Simulation summary

- LaNiRhGaSb (space group P4/nmm, No. 129): DFT-r2SCAN elastic shear modulus 51.0 GPa, modulus of elasticity 134 GPa, Poisson ratio 0.31, ρ 8.48 g cm⁻³, hydrostatic bulk modulus 118 GPa, elastic anisotropy index Aᵁ 0.35
- RuPtAg (space group P4/nmm, No. 129): DFT-r2SCAN λ_dip (reflectance) 420 nm, dip reflectivity R_dip 66 %
- Cs2HfI3Cl3 (space group Fmm2): evGW0@r2SCAN calculated Eg^dir 5.192 eV
- A-type Pr₂O₃: DFT-PBE formation energy per atom -3.23 eV atom⁻¹; vs experimental value: formation enthalpy = -1823.4 kJ/mol (hexagonal, 298 K)
- NdOBr (space group P4/nmm, No. 129), positive charge carriers (holes): r2SCAN + SOC thermopower S with 1e+18 carriers/cm³ at 600 K 710 uV/K, thermopower S with 1e+19 carriers/cm³ at 600 K 512 uV/K, thermopower S with 1e+20 carriers/cm³ at 600 K 316 uV/K, thermopower S with 1e+21 carriers/cm³ at 600 K 136 uV/K
- GaCl3 (space group C2/m): PBE0 formation energy per atom -1.25 eV atom⁻¹; vs experimental value: formation enthalpy = -525 kJ/mol, or -1.36 eV/atom (298 K, thermochemical tables)
- R3̄m LaCuO₂(011̄2) covered by I4/mmm TaNi₂(001): r2SCAN+rVV10 minimum distance across the interface d_min 1.85 Å, interface dipole Δ 1.83 eV
- Ti3Ru2Au (space group P4/mmm): DFT-r2SCAN main component Vzz of the EFG tensor at Ru 2.21 ×10²¹ V/m², EFG asymmetry (Ru) 0.00, magnitude of the Ru quadrupole coupling constant 24.5 MHz, Ru NQR frequency ν_NQR (highest line) 7.36 MHz
- TaNb (space group P4/nmm, No. 129), (102) face: DFT-r2SCAN surface energy 2.39 J/m^2
- MnNiRhSn (space group I4̄m2, No. 119): DFT-r2SCAN DOS at the Fermi level 0.36 per eV per atom
- SbICl₆ (space group P4̄2₁m, No. 113): DFT (LDA) (remark: doubtful: it includes the strain energy of another functional's geometry) formation energy per atom -0.63 eV atom⁻¹
- YMnCoSi₂ (space group I4̄m2, No. 119): DFT-r2SCAN volume 15.4 Å^3/atom
- KNaCeF₆ (space group P3̄, No. 147): r2SCAN + SOC spin-splitting energy ΔE (VB) 0.00 meV, coefficient α of the SOC-induced valence-band spin splitting 0.00 eV Å, conduction-band spin splitting 0.00 meV, spin-splitting parameter α of the conduction band 0.00 eV Å
- InCrVCl₆ (space group P312, No. 149): r2SCAN+U+rVV10 mean Bader basin volume V_Bader of In 31.1 Å3, mean Bader basin volume V_Bader of Cr 9.2 Å3, mean Bader basin volume V_Bader of V 11.2 Å3, mean Bader basin volume V_Bader of Cl 29.4 Å3
- C₄H₆N₄O (space group P2₁/c, No. 14): r2SCAN+rVV10 per-atom electron population of the occupied N(2p) states 3.8, occupied N 2p band center relative to the valence band maximum -5.34 eV
- LaPd₂Al (space group R3̄m, No. 166): optB88-vdW softest optical mode frequency at q = 0 (negative if unstable) 96.45 1/cm
- ScInO₃ (space group R3̄, No. 148): DFT-HSE06 calculated band gap Eg 4.55 eV
- C₂H₇N₃Se₂ (space group P1̄, No. 2): DD-r2SCANH calculated band gap Eg 2.39 eV
- α-GaPO4 (space group P3121): DFT-r2SCAN bulk modulus 42 GPa
- Pnma Sn₂S₃(001)/C2/c Lu₂SiO₅(111̄) heterointerface: r2SCAN+rVV10 with HSE06 band edges band offset VBM(Sn₂S₃) − VBM(Lu₂SiO₅) 2.55 eV, band offset CBM(Sn₂S₃) − CBM(Lu₂SiO₅) -2.75 eV
- Ga₂Se₃ (space group I4₁md, No. 109): r2SCAN+rVV10 electron effective mass 0.45 m₀
- As (space group P3̄m1, No. 164): DFT (LDA) (remark: doubtful: it relaxed to a cell whose proportions differ from the given one's by over 8%) calculated band gap Eg 0.00 eV; vs experimental value: As (grey amorphous): band gap = 1.2 eV (300 K)
- YAgO₂ (space group P2₁/c, No. 14): r2SCAN, quasi-harmonic to first order αV/3 at 300 K (r2SCAN) 6.4 ×10⁻⁶ K⁻¹, mean linear CTE (300–1000 K, r2SCAN) 7.3 ×10⁻⁶ K⁻¹, thermodynamic Gruneisen parameter γth at T = 300 K from the r2SCAN meta-GGA 0.89, (∂P/∂T)_V at 300 K (r2SCAN) 2.18 MPa/K
- Cs3Cr2Se4 (space group C2/c): r2SCAN+rVV10 3d-projected local density of states at the Fermi level per eV per chromium atom 0.51, 4p-projected local density of states at the Fermi level per eV per selenium atom 0.21
- HfZr₂Rh₂PdAl₃ (space group Amm2, No. 38): DFT-r2SCAN elastic modulus c11 176 GPa, elastic modulus c12 143 GPa, elastic modulus c13 142 GPa, elastic modulus c22 235 GPa, elastic modulus c23 103 GPa, elastic modulus c33 235 GPa
- TiRhAl₂ (space group P4/mmm, No. 123): PET-OMAD-S (machine-learned potential) Voigt–Reuss–Hill shear modulus 80.58 GPa, Hill Young's modulus EH 202.0 GPa, elastic stiffness c11 241.2 GPa, elastic stiffness c12 81.20 GPa, elastic stiffness c13 101.3 GPa, elastic stiffness c33 184.8 GPa
- I4₁/a SrWO₄(001)/P2/c Lu₂WO₆(100) heterointerface: r2SCAN+rVV10 with HSE06 band edges band offset VBM(SrWO₄) − VBM(Lu₂WO₆) -0.505 eV, band offset CBM(SrWO₄) − CBM(Lu₂WO₆) 0.702 eV
- BiSiSe₃ (space group R3̄, No. 148), negative charge carriers (e⁻): HSE06 + SOC (S²σ/τ)_max at T = 300 K 5.1 ×10¹⁰ W/(m K² s), (S²σ/τ)_max at T = 600 K 13 ×10¹⁰ W/(m K² s), (S²σ/τ)_max at T = 900 K 19 ×10¹⁰ W/(m K² s)
- In₂TeSe (space group P6̄m2, No. 187), temperature: 300 K: r2SCAN+rVV10 phonon thermal conductivity along the a axis 7.7 W/m-K, b-axis lattice thermal conductivity 7.7 W/m-K, lattice thermal conductivity κl in the c direction 0.67 W/m-K
- layered LiNbO₂, platinum dopant on a niobium site (Pt(Nb)), site fraction 1/8: r2SCAN-L (remark: doubtful: it includes the strain energy of another functional's geometry) energy of substitution 6.42 eV
- BiGaO3 (space group Cm): TM volume 12.9 Å^3/atom
- Y₆C₂N (space group C2/m, No. 12), neutral carbon monovacancy (V(C)), calculated in a cell of 36 atoms: DFT-r2SCAN (remark: doubtful: the average over energy may be far from the value at the Fermi level itself, and can even change the other way) near-Fermi-level density of states (DOS, window half-width ≈ 0.4 eV) 0.762 states/eV per atom